First-principles data

crystal  symmetry  case  method  result  experiment
BiLa3Rb4S8  R-3m  -  r2SCAN+rVV10 shifted to the HSE06 gap  direct absorption onset at α = 1 μm⁻¹ 3.72 eV; theoretical optical absorption onset relative to E_g 0.40 eV; direct absorption onset at α = 10 μm⁻¹ 3.87 eV; direct absorption coefficient at 589 nm 0.00 per μm; theoretical maximum power conversion efficiency of a 0.5 μm thick solar cell from direct absorption 0.5 %  -
NiZr2Sb  P2_1/m  121Sb Mössbauer spectrum  r2SCAN  δ(Sb) relative to InSb 2.24 mm/s; Sb quadrupole interaction eQV_zz 1.00 mm/s; antimony electric field gradient (V_zz) -2.28 ×10²¹ V/m²; asymmetry parameter of the electric field gradient at Sb 0.85  -
PbSnTe2  P4/mmm  Te 3d core level, reference: NiTe2, in space group 164  r2SCAN  E_B measured from E_VBM 572.69 eV; XPS chemical shift 0.07 eV; ΔBE (initial-state contribution) -0.36 eV; final-state contribution to the core-level shift 0.43 eV  -
Sr3NF3  P2_1/m  -  HSE06  theoretical lowest direct bandgap 2.751 eV  -
ruthenium monoboride  P-6m2  -  r2SCAN  B_0 325 GPa  bulk modulus = 261 GPa (powder)
RbMn3O8  C2/m  -  r2SCAN+U  shortest Mn–O bond length 1.60 angstrom; shortest Rb–O bond length 2.96 angstrom  -
Al2Cu2TeS3  C2  N_S center, site 2b at 0 0.77 0.5, in the growth that favours it most  r2SCAN with HSE06 band edges  defect formation energy at the valence band maximum (q = 0) 2.94 eV; defect formation energy at the valence band maximum (q = -1) 3.05 eV  -
C10H14N8O5  Pmmn  -  r2SCAN+rVV10  number of 2p electrons per carbon atom in filled states 2.2; barycentre of the filled part of the C 2p band referenced to the valence band edge E_v -6.28 eV; number of 1s electrons per hydrogen atom in filled states 0.6; barycentre of the filled part of the H 1s band referenced to the valence band edge E_v -6.28 eV; number of 2p electrons per oxygen atom in filled states 4.8; barycentre of the filled part of the O 2p band referenced to the valence band edge E_v -3.10 eV  -